DFT results

r2SCAN0 run on wurtzite-stannite CdCu2S4Si, structure relaxed at the r²SCAN level finished: calculated Eg^dir = 3.27 eV; vs experimental value: optical gap = 2.52 eV (at an unstated temperature, by diffuse reflectance spectroscopy)
r2SCAN+rVV10 run on AgCl5LiY [#15] finished: hole effective mass at 22° from [101] = 2.0 m_0, hole effective mass at 5° from [10−1] = 8.0 m_0, b-axis hole effective mass = 19 m_0